{"formula": "Sc2WCoOs4B2", "sg": "P4/mbm", "xc": "DFT-r2SCAN", "ρ_calc [g/cm3]": 14.09, "energy relative to competing phases [meV atom⁻¹]": -17, "energy of cohesion [eV atom⁻¹]": 7.05, "density of states at the Fermi level [per eV per atom]": 0.41}
{"formula": "Ag3SnSe4", "sg": "I-42m, No. 121", "xc": "r2SCAN+rVV10", "volume [Å3/atom]": 27}
{"formula": "P-4m2 AlInP2(112) [zincblende (110)] on P63mc ZnO(11-20)", "xc": "r2SCAN+rVV10", "work of separation (WoS) [J/m2]": 1.29, "shortest distance across the interface [Å]": 1.67, "interface dipole potential [eV]": 0.146}
{"formula": "ErMoO4Cl", "sg": "C2/m", "case": "S on Cl's site", "xc": "r2SCAN with HSE06 band edges", "spectral width of the emission at T = 300 K (h⁺ capture, initial q = -1) [eV]": 0.53}
{"formula": "ZnAlAsSe", "sg": "R3m, No. 160", "case": "missing Zn atom (VZn), growth conditions most conducive to defect formation", "xc": "r2SCAN with HSE06 band edges", "remark": "further charges may be stable", "ΔHf (EF = E_VBM + Eg/2) [eV]": 1.20}
{"formula": "Ba2MgGe2O7", "sg": "P-421m", "case": "interstitial H, in the growth that favours it most", "xc": "r2SCAN with HSE06 band edges", "ΔHf (EF = E_VBM + Eg/2) [eV]": 0.72}
{"formula": "CsFe(SO4)2", "sg": "P-3, No. 147", "case": "at a temperature of 300 K", "xc": "r2SCAN+U", "third-order anharmonic force in classically sampled thermal configurations as a percent of the harmonic force": 14}
{"formula": "MgGeN2", "sg": "I-42d, No. 122", "case": "(110) in-plane biaxial strain of -3.6%", "xc": "M06-SX", "theoretical E_gap [eV]": 4.7, "measured": "MgGeN2 (Pna21): band gap = 4.28 eV (film, optical transmittance)"}
{"formula": "R3m RbIO3(11-20) on Pnma Bi2S3(100)", "xc": "r2SCAN+rVV10", "work of separation (WoS) [J/m2]": 0.28, "shortest distance across the interface [Å]": 2.55, "interface dipole potential [eV]": -0.28}
{"formula": "TlCrGeSe3", "sg": "P21/m", "xc": "r2SCAN+rVV10", "effective density of states in the valence band at 300 K [cm^-3]": 2.3e+19, "VB1–VB2 splitting in the spin channel of the VBM [eV]": 0.51, "depth of the opposite-spin valence-band top below the VBM [eV]": 0.16}
{"formula": "AsOF", "sg": "Cc", "xc": "r2SCAN+rVV10", "highest lattice vibrational frequency [cm⁻¹]": 842, "highest longitudinal-optic mode frequency at the Brillouin zone centre [cm⁻¹]": 842, "average phonon frequency ⟨ω⟩ [cm⁻¹]": 318, "first-moment Debye temperature [K]": 610, "maximum phonon gap width Δω_max [cm⁻¹]": 105, "ZPVE [meV atom⁻¹]": 59.1}
{"formula": "C4H2Cl2N2S", "sg": "P21/c, No. 14", "xc": "r2SCAN+rVV10 shifted to the HSE06 gap", "theoretical absorption onset energy minus bandgap [eV]": 0.09, "direct absorption edge (α = 10 μm⁻¹) [eV]": 3.47, "absorption coefficient at 589 nm from direct transitions [per μm]": 0.00, "ideal solar conversion efficiency of a 0.5 micron thick PV cell without phonon-assisted absorption [%]": 1.4}
{"formula": "ordered In0.6Al0.4P", "sg": "C2/m, No. 12", "case": "+2.4% biaxial strain parallel to (001), zero out-of-plane strain", "xc": "DFT-r2SCAN", "average nearest-neighbour interatomic distance [Å]": 2.630, "shortest bond length from Al to its first coordination sphere [Å]": 2.563, "longest center-to-vertex distance in the Al coordination polyhedron [Å]": 2.649}
{"formula": "P42/mnm RuO2(110) on Pnnm CuSe2(101)", "xc": "r2SCAN+rVV10", "work of separation (WoS) [J/m2]": 0.96, "shortest distance across the interface [Å]": 1.80, "contact potential difference (CPD) [eV]": 0.28}
{"formula": "double perovskite Ca3WO6", "case": "under uniaxial strain of -1.2% in the [100] direction", "xc": "MS2", "me* [mₑ]": 1.15}
{"formula": "MgSnPAs", "sg": "Cc, No. 9", "xc": "LAK", "me* [mₑ]": 0.15}
{"formula": "In4AlPAs4", "sg": "Imm2, No. 44", "case": "under uniaxial strain of +2% in the [100] direction", "xc": "DFT-PBEsol", "remark": "without LO-TO splitting", "highest phonon wavenumber at q = 0 (without LO–TO splitting) [cm⁻¹]": 338}
{"formula": "Co3RhSe8", "sg": "C2/m", "xc": "r2SCAN+rVV10", "volume-normalised absorption cross-section of a small spherical particle in water over 400–700 nm [μm²/μm³]": 17, "volume-normalised absorption cross-section of a small spherical particle in water over 700–1350 nm [μm²/μm³]": 7.0}
{"formula": "fergusonite GdTaO4", "sg": "C2/c, No. 15", "xc": "DFT-r2SCAN", "phonon mean free path at which the normalized cumulative κL reaches 0.5 (BTE with r2SCAN, T = 300 K) [nm]": 24.3, "four-phonon contribution to the total scattering rate of heat-carrying phonons at 300 K (BTE, r2SCAN) [%]": 5.7}
{"formula": "SrGe2O5", "sg": "Cmce, No. 64", "xc": "DFT-r2SCAN", "b-axis electron effective mass [mₑ]": 0.27, "electron effective mass along the a axis [mₑ]": 0.29, "electron effective mass along the c axis [mₑ]": 0.43}
{"formula": "Pb4CdTe5", "sg": "C2/m", "case": "at 3 GPa", "xc": "DFT-PBEsol", "volume [Å3/atom]": 30}
{"formula": "Sr3TiIrO7", "sg": "I4mm, No. 107", "xc": "DFT-r2SCAN", "total spin magnetization with SOC [μB per formula unit]": 0.55}
{"formula": "hexagonal diamond Sn", "xc": "DFT-r2SCAN", "solar absorptance at zero transmittance [%]": 53, "visible light transmittance of a 10 nm film [%]": 19, "width of the hyperbolic region [eV]": 0.00, "average interband ε₂ between 800 and 2500 nm": 5.7}
{"formula": "Ag2GeO3", "sg": "P212121, No. 19", "xc": "r2SCAN, of the electrons alone, at long wavelengths", "refractive index anisotropy (Δn)": 0.147, "refractive index n": 2.330}
{"formula": "Mg2AlVO6", "sg": "R3, No. 146", "xc": "DFT-r2SCAN", "maximum squared thickness-shear coupling factor [%]": 44.3, "maximum effective transverse piezoelectric coefficient e31,f [C/m²]": 3.44, "(e31,f²/ε)_max [GPa]": 44.9}
{"formula": "NaLiTa2S4", "sg": "P-3m1, No. 164", "xc": "DFT-PBEsol", "harmonic mean of the directional hole effective masses [mₑ]": 0.610, "G_Hill [GPa]": 59.96, "isotropic Young's modulus in the Voigt–Reuss–Hill (VRH) scheme [GPa]": 147.0, "C11 [GPa]": 200.1, "C12 [GPa]": 52.32}
{"formula": "SrMg2CrN4", "sg": "Pmn21, No. 31", "case": "free carriers (electrons)", "xc": "r2SCAN with spin–orbit coupling", "S at carrier concentration 1e+18 cm⁻³ and T = 300 K [uV/K]": -730, "S at carrier concentration 1e+19 cm⁻³ and T = 300 K [uV/K]": -532, "S at carrier concentration 1e+20 cm⁻³ and T = 300 K [uV/K]": -334, "S at carrier concentration 1e+21 cm⁻³ and T = 300 K [uV/K]": -147}
{"formula": "MoIr2Al8", "sg": "Immm, No. 71", "xc": "DFT-r2SCAN", "average Bader charge of Mo [e]": -2.32, "average Bader charge of Ir [e]": -5.10, "average Bader charge of Al [e]": 1.57}
{"formula": "Cs2KNbPo4", "sg": "I-42m, No. 121", "xc": "r2SCAN+rVV10", "volume [Å3/atom]": 46}
{"formula": "In3NpF7", "sg": "Cm, No. 8", "xc": "DFT-r2SCAN", "μ0M [T]": 0.15}
{"formula": "BaHgGe2O6", "sg": "P-1, No. 2", "case": "spin-paired calculation", "xc": "DFT-r2SCAN", "volume [Å3/atom]": 15}
{"formula": "SrAuIn5", "sg": "P4/mmm, No. 123", "xc": "DFT-r2SCAN", "unscreened Drude ħω_p [eV]": 5.74, "minimum unscreened ħω_p over polarizations [eV]": 5.31, "lowest plasmon energy [eV]": 11.40, "Q_LSP (−ε′/ε″) at 633 nm": 0.87, "solar absorptance at zero transmittance [%]": 26, "visible light transmittance of a 10 nm film [%]": 21}